Simulation summary

HSE06 run on CsTiW2O8 (C2/m) finished: largest sphere-integrated Ti moment magnitude = 0.68 Bohr magnetons
HSE06 run on RbBa2V2F11 (I4/mmm) finished: largest sphere-integrated V moment magnitude = 1.52 Bohr magnetons
HSE06 run on Li2CoGaF8 (Cmmm) finished: largest sphere-integrated Co moment magnitude = 3.15 Bohr magnetons, largest sphere-integrated F moment magnitude = 0.16 Bohr magnetons
HSE06 run on KNiScF6 (Imma) finished: largest sphere-integrated Ni moment magnitude = 1.75 Bohr magnetons
HSE06 run on LaMgFeSnO6 (Pc) finished: largest sphere-integrated Fe moment magnitude = 4.02 Bohr magnetons
HSE06 run on Li2Mn(CO3)(SO4) (P21/m) finished: largest sphere-integrated Mn moment magnitude = 4.24 Bohr magnetons
HSE06 run on Cs2RhBr6 (Fm-3m) finished: largest sphere-integrated Rh moment magnitude = 0.72 Bohr magnetons
HSE06 run on Li3Co4O8 (R-3m) finished: largest sphere-integrated Co moment magnitude = 1.01 Bohr magnetons
HSE06 run on MoO2 (Fm-3m) finished: largest sphere-integrated Mo moment magnitude = 1.30 Bohr magnetons
HSE06 run on CaFeF4 (C2/c) finished: largest sphere-integrated Fe moment magnitude = 3.45 Bohr magnetons
HSE06 run on CaCo2Si4O12 (C2) finished: largest sphere-integrated Co moment magnitude = 3.16 Bohr magnetons, largest sphere-integrated O moment magnitude = 0.13 Bohr magnetons
HSE06 run on Ni3V2O8 (nickel orthovanadate) (Cmce) finished: largest sphere-integrated Ni moment magnitude = 1.70 Bohr magnetons [expt.: ordered moment 2.28 μB (single crystal, for Ni, 0.1 K, single-crystal neutron diffraction)]
HSE06 run on Ni2O(PO4) (I41/amd) finished: largest sphere-integrated Ni moment magnitude = 1.47 Bohr magnetons, largest sphere-integrated O moment magnitude = 0.20 Bohr magnetons
HSE06 run on ZnFe2AsO4 (C2/c) finished: largest sphere-integrated Fe moment magnitude = 3.43 Bohr magnetons
HSE06 run on Mn(NH2SO3)2·4H2O (P21/c) finished: largest sphere-integrated Mn moment magnitude = 4.29 Bohr magnetons
HSE06 run on Co2ThPaO8 (I-4m2) finished: largest sphere-integrated Co moment magnitude = 3.09 Bohr magnetons, largest sphere-integrated O moment magnitude = 0.34 Bohr magnetons
HSE06 run on RbMnO2 (P-1) finished: largest sphere-integrated Mn moment magnitude = 3.24 Bohr magnetons
HSE06 run on Na6AuBr8 (I4/mmm) finished: largest sphere-integrated Au moment magnitude = 0.41 Bohr magnetons, largest sphere-integrated Br moment magnitude = 0.11 Bohr magnetons
HSE06 run on CuHg2TeO6 (C2/m) finished: largest sphere-integrated Cu moment magnitude = 0.75 Bohr magnetons
HSE06 run on PbPaF6 (Fm-3m) finished: largest sphere-integrated Pa moment magnitude = 0.79 Bohr magnetons
HSE06 run on IrBr2Cl6 (C2/c) finished: largest sphere-integrated Ir moment magnitude = 0.51 Bohr magnetons, largest sphere-integrated Cl moment magnitude = 0.11 Bohr magnetons
HSE06 run on SrMg2NiF8 (Cmmm) finished: largest sphere-integrated Ni moment magnitude = 1.77 Bohr magnetons